Computed values

The (1 0 0) surface of Ba1 Hf2 O5 (C2/m, no. 12) (outermost layer O, subsurface HfO, from the bulk band edges) was studied in HSE06, where its surface ionization potential (IP) equals 6.18 eV. Magnesium replacing aluminum (Mg$_{Al}$) in Al1 O6 Te1 Y1 (P-31c, no. 163) was studied in r2SCAN with HSE06 band edges (remark: further charges may be stable), where its ZPL energy for electron capture by the 0 charge state equals 4.25 eV, its relaxation energy for electron capture in charge state 0 equals 1.31 eV, its average phonon energy ⟨ħω⟩ for electron trapping at a defect of charge 0 equals 56 meV, its lower-bound Huang-Rhys factor for capture of an electron by the defect with charge 0 equals 23.3, its classical energy barrier to non-radiative electron capture by the defect in charge state 0 equals 1.65 eV and its peak photon energy emitted if electron capture by the 0 charge state is radiative equals 2.94 eV. Dy1 Rb1 Te3 Zn1 (Cmcm, no. 63) was studied in r2SCAN+rVV10, where its number of 4p electrons per rubidium atom in filled states equals 6.0, its mean energy of the filled rubidium 4p states measured from the valence band edge equals -11.22 eV, its number of 5d electrons per dysprosium atom in filled states equals 1.9, its number of 3d electrons per zinc atom in filled states equals 10, its mean energy of the filled zinc 3d states measured from the valence band edge equals -7.00 eV and its number of 5s electrons per tellurium atom in filled states equals 1.8. Ge1 Se4 Sn1 (P-42c, no. 112) was studied in PBEsol, where its lowest zone-centre optic mode frequency (negative when imaginary) equals 41.15 cm^-1, its average lattice thermal conductivity at 300 K equals 0.718 W m⁻¹ K⁻¹, its κ$_{ph}$(300 K) perpendicular to the c axis equals 0.675 W m⁻¹ K⁻¹, its lattice thermal conductivity κ$_L$ along c at 300 K equals 0.803 W m⁻¹ K⁻¹ and its average κ$_L$ at 300 K (isotopically pure) equals 0.727 W m⁻¹ K⁻¹. ScF$_3$(110)/SiO$_2$(100) (P4$_1$2$_1$2) was studied in r2SCAN+rVV10, where its smallest cross-interface atomic separation equals 1.63 Å. Sr on La's site next to interstitial H in hexagonal La2O3 (P-3m1) was studied in HSE06 (remark: the host may rearrange around Sr_La–H_i(+1)), where its (+/0) charge transition level above the VBM equals 0.60 eV and its (+/0) charge transition level below the CBM equals 4.70 eV. Within r2SCAN+rVV10, Ni1 Si1 Ta1 (Pnma, no. 62) is found to have an average vacancy-set energy of 2.09 eV. Within r2SCAN, Mg5 Mo4 O30 Sr10 W1 (P-1, no. 2) is found to have a hole effective mass at 21° from the normal to the ac plane of 1.7 m_0, a hole effective mass at 7 degrees from the crystallographic a direction of 3.7 m_0 and a hole mass 10° off [1−11] of 3.9 m_0. Al1 As2 Cs3 (P2$_1$/c, no. 14) was studied in r2SCAN+rVV10, where its electron DOS effective mass equals 0.31 m_0, its effective DOS N$_c$ (T = 300 K) equals 4.3e+18 cm^-3, its energy of the next conduction band above the lowest one equals 0.41 eV, its hole effective mass m$_p$* equals 7.2 m_0, its hole density-of-states effective mass equals 5.9 m_0 and its effective density of states for holes at T = 300 K equals 3.6e+20 cm^-3. Within r2SCAN, a dilute Bi impurity in B31 nickel monosilicide (remark: it replaces Si) is found to have an enthalpy of dissolution per solute atom at saturation of 2.61 eV and a volume change ΔV of 14.0 Å³ per solute atom. Ag2 Au1 Ba1 Zn1 (Imm2, no. 44) was studied in r2SCAN, where its 44 component of the elastic stiffness tensor in Voigt notation equals 11.7 GPa, its 55 component of the elastic stiffness tensor in Voigt notation equals 10.1 GPa and its 66 component of the elastic stiffness tensor in Voigt notation equals 6.5 GPa. Within r2SCAN+SOC, Dy1 Na1 S2 (R-3m, no. 166) (-1% equibiaxial strain in (11-20)) is found to have a total magnetic moment per atom of 1.24 Bohr magnetons per atom. Within HSE06, Cl4 Li1 Pt1 (C2/c, no. 15) is found to have a theoretical minimum direct band gap of 2.05 eV. La1 Pt1 Rh1 (Imma, no. 74) was studied in r2SCAN, where its width of the hyperbolic region equals 0.00 eV and its average interband contribution to Im(ε) in the 800–2500 nm range equals 36. Within PBEsol+U, SnTa3(PO4)6 (R3) is found to have a maximum longitudinal piezoelectric coefficient e$_{33}$* of 0.49 C/m², a longitudinal piezoelectric d constant maximised over direction of 5.9 pC/N, a highest piezoelectric d constant for shear deformation of 14.6 pC/N, a magnitude of the hydrostatic piezoelectric coefficient d$_h$ of 0.8 pC/N, a longitudinal piezoelectric g constant maximised over direction of 58.6 mV m/N and a largest squared electromechanical coupling coefficient for thickness vibration of 1.6 %. SrMgAgSn2 (I-4m2) was studied in PBEsol, where its lowest zone-centre optic mode frequency (negative when imaginary) equals 38.74 cm^-1. Mn1 Pt1 Si1 (Pnma, no. 62) was studied in r2SCAN, where its average QTAIM charge of Mn equals 0.89 e, its average QTAIM charge of Pt equals -1.65 e and its average QTAIM charge of Si equals 0.77 e. Cd2 Ga1 Li1 S4 (I-42m, no. 121) was studied in a hybrid's calculation of manganese's light (HSE06 ΔSCF on r2SCAN+U's structure, scaled to measurement), where its E$_{em}$(Mn²⁺) equals 2.154 eV. Within r2SCAN, As2 Au1 Na5 (R-3m, no. 166) is found to have a ΔE$_{hull}$ of 0.0 meV per atom, a cohesive energy of the solid of 2.39 eV/atom, a calculated density of 4.12 g/cm3 and a formation energy E$_f$ calculated with spin–orbit coupling (SOC) of -0.571 eV/atom. As2 Pd3 Pt1 (Cmc2$_1$, no. 36) was studied in r2SCAN, where its imaginary part of the interband dielectric function at 0.5 eV equals 79, its imaginary part of the interband dielectric function at 0.75 eV equals 61, its imaginary part of the interband dielectric function at 1 eV equals 42, its imaginary part of the interband dielectric function at 1.25 eV equals 41, its imaginary part of the interband dielectric function at 1.5 eV equals 31 and its imaginary part of the interband dielectric function at 2 eV equals 20. The (01-11) surface of Al1 Ga2 Ni2 (P-3m1, no. 164) (nonmagnetic calculation) was studied in r2SCAN, where its E$_{surf}$ equals 1.57 J/m². oP10-chromium tetraboride was studied in PBEsol, where its average DOS within approximately ±0.2 eV of the Fermi level equals 0.084 states/eV per atom. Within r2SCAN with spin–orbit coupling, Co1 Pd4 Pt4 (I4/mmm, no. 139) is found to have a magneto-crystalline anisotropy energy density K$_{MCA}$ of 1.23 MJ/m³, a MAE of 1.0 meV per magnetic atom, an anisotropy field B$_a$ of 6.8 T, a magnetic hardness parameter of 2.74, a theoretical maximum energy product of 41 kJ/m³ and a spin-only magnetisation of 0.45 T. Ho2Fe17C3 (R-3m) was studied in r2SCAN, where its EFG V$_{zz}$ (C) equals 0.85 ×10²¹ V/m² and its C quadrupolar asymmetry parameter η$_Q$ equals 0.40.